Calculations on trigonal MgBe2(PO4)2 in P-3c1, No. 165 with a hybrid's calculation of manganese's light (HSE06 ΔSCF on r2SCAN+U's structure, scaled to measurement) yield a Mn²⁺ photoluminescence (PL) energy of 2.31 eV.

Calculations on monoclinic Mg(ClO3)2·2H2O in P21/c, No. 14 with a hybrid's calculation of manganese's light (HSE06 ΔSCF on r2SCAN+U's structure, scaled to measurement) yield a Mn²⁺ photoluminescence (PL) energy of 1.709 eV.